crystal; symmetry; system; method; remark; result; observed
BaGa2Se4; Cccm; Se on Ga's site; HSE06; further charges may be stable; "(-/2-) level relative to the valence band maximum 2.35 eV; (-/2-) level's depth below the conduction band minimum 0.46 eV; (2-/3-) level relative to the valence band maximum 2.55 eV; (2-/3-) level's depth below the conduction band minimum 0.26 eV"; -
CaBi2F11; Ibam, No. 72; -; r2SCAN; "has imaginary modes; without LO-TO splitting"; highest-frequency Γ mode without LO–TO splitting 536 1/cm; -
NbMo2Pt; Ama2; (110) surface, 8.2 Å film; HSE06; -; electronic DOS in a window of about ±0.2 eV centered on the Fermi energy 0.655 states/eV per atom; -
NaNiRuF6; C2/m, No. 12; -; HSE06; -; "size of the largest magnetic moment inside any nickel atomic sphere 1.76 μ_B; size of the largest magnetic moment inside any ruthenium atomic sphere 0.65 μ_B"; -
Ba2YRhO6; Fm-3m, No. 225; -; r2SCAN; -; magnetic moment 0.20 Bohr magnetons per atom; -
Sr2AgZn7; P-4m2, No. 115; -; r2SCAN; -; "number of electrons in occupied 4d states per Ag atom 9.9; barycentre of the filled part of the Ag 4d band referenced to the Fermi energy -5.15 eV; number of electrons in occupied 3d states per Zn atom 10; barycentre of the filled part of the Zn 3d band referenced to the Fermi energy -7.40 eV"; -
Ca2Bi; I4/mmm, No. 139; -; r2SCAN + SOC; The undoped crystal's own electrons and holes change the coefficient by 10 μV/K or more up to 10¹⁹ per cm³ at 300 K, up to 10²⁰ at 600 K and up to 10²¹ at 900 K, and the second set's often at heavier doping and lower temperature too. Those values, of which some even have their sign reversed, hang on the gap, and on giving electrons and holes the same relaxation time. r2SCAN usually makes a gap too narrow. HSE06 gives these bands a gap of 0.44 eV; "thermoelectric power of the undoped crystal parallel to the a axis at 300 K -124 μV K⁻¹; thermoelectric power of the undoped crystal parallel to the a axis at 600 K -121 μV K⁻¹; thermoelectric power of the undoped crystal parallel to the a axis at 900 K -117 μV K⁻¹; thermoelectric power of the undoped crystal parallel to the c axis at 300 K 249 μV K⁻¹; thermoelectric power of the undoped crystal parallel to the c axis at 600 K 204 μV K⁻¹; thermoelectric power of the undoped crystal parallel to the c axis at 900 K 128 μV K⁻¹"; -
tricalcium diantimonide (Ca3Sb2); P-3m1, No. 164; 300 K; r2SCAN+rVV10; -; "median MFP of heat-carrying phonons 20 nm; median phonon group velocity (heat-carrying modes) 2.7 km s⁻¹; median relaxation time of heat-carrying phonons 7.6 ps"; -
Ta2O5-SiO2-TiO2 glass (34.2 mol% Ta2O5 and 30.9 mol% TiO2, balance SiO2); -; -; r2SCAN+rVV10; a learned potential made the glass; "constant-volume specific heat (harmonic approximation, 100 K) 0.156 kJ/(kg K); constant-volume specific heat (harmonic approximation, 150 K) 0.235 kJ/(kg K); constant-volume specific heat (harmonic approximation, 200 K) 0.298 kJ/(kg K); constant-volume specific heat (harmonic approximation, 250 K) 0.347 kJ/(kg K); constant-volume specific heat (harmonic approximation, 300 K) 0.385 kJ/(kg K); constant-volume specific heat (harmonic approximation, 400 K) 0.438 kJ/(kg K)"; -
Mg3Pt2Zn2; C2/m, No. 12; -; r2SCAN; -; "absorption cross section per unit volume of a small sphere in water from 400 to 700 nm 32 μm²/μm³; absorption cross section per unit volume of a small sphere in water from 700 to 1350 nm 2.2 μm²/μm³"; -
NiCrO4·H2O; C2/c, No. 15; -; r2SCAN+U shifted to the HSE06 gap; -; "long-wavelength refractive index 2.09; high-frequency dielectric constant 4.38; refractive index at 589 nm 2.20; static electronic birefringence 0.167; birefringence at 589 nm 0.193; V-number 12"; -
Sr2Au2Ge; C2/m, No. 12; -; r2SCAN; -; worst-axis ρ0λ 113 ×10⁻¹⁶ Ω m²; -
La2CuAu; Amm2, No. 38; -; r2SCAN; -; "number of electrons in occupied 5d states per Au atom 9.5; barycentre of the filled part of the Au 5d band referenced to the Fermi energy -5.20 eV"; -
trihafnium tetranitride (Hf3N4); C2/m, No. 12; (001)-oriented surface; r2SCAN; -; surface formation energy 1.47 J/m²; -
Sc3RuRh2Ge3; Amm2, No. 38; -; r2SCAN; -; mean imaginary part of the interband dielectric function from 800 to 2500 nm 20; -
CaWO4; I41/a; -; AM05; -; theoretical Eg^dir 4.13 eV; -
Sm6NiBr10; P-1, No. 2; -; r2SCAN+rVV10 shifted to the HSE06 gap; 4f levels left out; "theoretical absorption edge offset above Eg 0.09 eV; direct absorption edge (α = 10 μm⁻¹) 0.97 eV; 589 nm absorption coefficient due to k-conserving transitions 1.8 per μm; ideal solar cell efficiency for a 0.5 μm thick absorber with direct absorption only 19.0 %"; -
K2Pb2Ge2O7; P-3, No. 147; (10-10)-oriented surface, slab thickness = 10.0 Å; HISS; doubtful: it includes the strain energy of another functional's geometry; surface formation energy 0.68 J/m²; -
manganese(II) selenite (MnSeO3); Pnma, No. 62; -; r2SCAN+U; -; "largest local moment 4.27 μ_B; spontaneous magnetization 0.00 T; energy by which FM order is favored over the best competing order -14 meV per magnetic atom"; ordered moment = 4.64 μB (for Mn, 2.6 K, neutron powder diffraction)
PbCd2F8; I-42m, No. 121; -; HSE06; -; theoretical bandgap 3.53 eV; -
Zr4C3Bi2; P-3m1, No. 164; -; r2SCAN; -; ΔHf -0.84 eV per atom; -
amorphous Ge35Sb14Se29Te22; -; -; r2SCAN+rVV10; a learned potential made the glass; "density (d) 5.292 g/cc; Young's modulus of elasticity 28.074 GPa; average coordination number 2.903; average bond distance 2.638 angstrom; E_form -0.051 eV per atom"; -
AgVO3·H2O; Pnma, No. 62; Si_V defect; r2SCAN+rVV10 with HSE06 band edges; further charges may be stable; "number of unpaired electrons per defect of charge 0 1; number of unpaired electrons per defect of charge -1 0.00"; -
Ba5Bi2O10; Cc; -; r2SCAN shifted to the HSE06 gap; -; "index of refraction at 589 nm approximately perpendicular to the bc-plane 2.05; b-axis refractive index at 589 nm 2.07; index of refraction at 589 nm for light polarized 9° from the c-axis 2.12"; -